{"formula": "Na1 P1 Pt1", "sg": "No. 198", "xc": "DFT-r2SCAN", "net spin moment [μB/atom]": 0.0}
{"formula": "Gd2PtSb2", "sg": "P63mc", "xc": "DFT-r2SCAN", "shear modulus of elasticity [GPa]": 38, "modulus of elasticity [GPa]": 100}
{"formula": "I1 O1 Ti1", "sg": "No. 59", "case": "double counting: following, kelvin: 600", "xc": "PBEsol+DMFT at 600 K", "magnetic-ion contribution to the states at the poorer edge of the DMFT gap (0 if there is no gap or a wide band sets it) [%]": 89}
{"formula": "Ga1 Sc1", "sg": "No. 221", "xc": "DFT-r2SCAN", "D_calc [g cm⁻³]": 5.11, "cohesive energy [eV/atom]": 4.07, "DOS(E_F) [per eV per atom]": 0.39}
{"formula": "Al1 F6 Zr1", "sg": "No. 225", "xc": "DFT-PBE", "D_calc [g cm⁻³]": 3.10, "formation energy ΔE_cp relative to the most competing phases [meV atom⁻¹]": 114, "cohesive energy [eV/atom]": 5.47}
{"formula": "Cd1 Gd1 Pd1", "sg": "No. 189", "xc": "DFT-r2SCAN", "maximum atomic magnetic moment μ_max [Bohr magnetons]": 7.16, "μ_0M_s [T]": 1.33, "abs((N_↑ − N_↓)/(N_↑ + N_↓)) at E_F [%]": 19, "energy advantage of parallel spin alignment over the best alternative arrangement [meV per magnetic atom]": 3, "experiment": "saturation moment per atom 2.433 μB (4.2 K, magnetization at 5 T)"}
{"formula": "Ge1 Pb1 S2", "sg": "No. 2", "xc": "DFT-HSE06", "theoretical smallest valence-to-conduction band separation at the same k-point [eV]": 1.89}
{"formula": "lutetium hydroxide", "sg": "No. 9", "xc": "DFT-r2SCAN", "E_f [eV/atom]": -2.1}
{"formula": "Y3Tl", "sg": "Pm-3m", "xc": "DFT-r2SCAN", "D_calc [g cm⁻³]": 6.76, "formation energy ΔE_cp relative to the most competing phases [meV atom⁻¹]": 65, "cohesive energy [eV/atom]": 3.86, "DOS(E_F) [per eV per atom]": 0.68}
{"formula": "MoTeBr", "sg": "P-1", "xc": "HSE06+D3", "E_f [eV/atom]": -0.4}
{"formula": "K3 Nb1 Se4", "sg": "No. 62", "xc": "r2SCAN+rVV10 with independent particles and HSE06's gap, where absorption reaches 1 per μm", "absorption onset (α = 1 μm⁻¹) [eV]": 2.89}
{"formula": "KTa2Se4", "sg": "P-6m2", "case": "(0001) surface, another cut", "xc": "DFT-PBE", "surface formation energy [J/m2]": 0.5}
{"formula": "Na2RuOsO6", "sg": "P21/c", "xc": "DFT-r2SCAN", "D_calc [g cm⁻³]": 6.72, "formation energy ΔE_cp relative to the most competing phases [meV atom⁻¹]": 7, "cohesive energy [eV/atom]": 4.78}
{"formula": "barium uranate", "sg": "No. 166", "xc": "r2SCAN+rVV10", "E_f [eV/atom]": -3.4, "experiment": "BaUO4 (Pbcm): formation enthalpy -1994 kJ/mol (compiled experimental value)"}
{"formula": "Al2 Pd5 Pr1", "sg": "No. 139", "case": "(116)-oriented surface", "xc": "DFT-r2SCAN", "work function φ [eV]": 4.0}
{"formula": "B2 Ca1 S4", "sg": "No. 82", "xc": "r2SCAN+rVV10", "net spin moment [μB/atom]": 0.0}